[PBEsol] Ge7C (space group No. 8): B_0 = 79 GPa
[r2SCAN+U] FeIn3Ti2O10 (space group P21): B_0 = 195 GPa
[r²SCAN] Ti5B2Te (space group No. 140): B_0 = 146 GPa
[r²SCAN] Ti5Ni4Ru (space group No. 123): B_0 = 183 GPa
[r²SCAN] Pr2AgSi3 (space group Imm2): B_0 = 92 GPa
[r2SCAN+U] CaFe2O4 (space group No. 63): B_0 = 178 GPa [lab value: CaFe2O4 (Pnma): bulk modulus = 181 GPa (synchrotron powder diffraction in a diamond anvil cell)]
[r2SCAN+rVV10] LiNb6Cl19 (space group Pmma): B_0 = 24 GPa
[r²SCAN] PdCu5Au2 (space group I4/mmm): B_0 = 166 GPa
[r²SCAN] Dy11In6Si4 (space group No. 139): B_0 = 72 GPa
[r²SCAN] La4Al13 (space group No. 12): B_0 = 66 GPa
[SevenNet-0 (machine-learned potential)] CrMnAsP (space group No. 6), 1 + 1 superlattice: B_0 = 130 GPa
[r2SCAN+rVV10] spinel MgIn2Se4: B_0 = 61 GPa
[r2SCAN+rVV10] Ba5P2OSe (space group Cmc21): B_0 = 30 GPa
[r2SCAN+U] SrCaCuO3 (space group No. 44): B_0 = 115 GPa
[r²SCAN] GaSiP (space group No. 160): B_0 = 89 GPa
[rVV10] Ba3SrTe2Br4 (space group Pm): B_0 = 19 GPa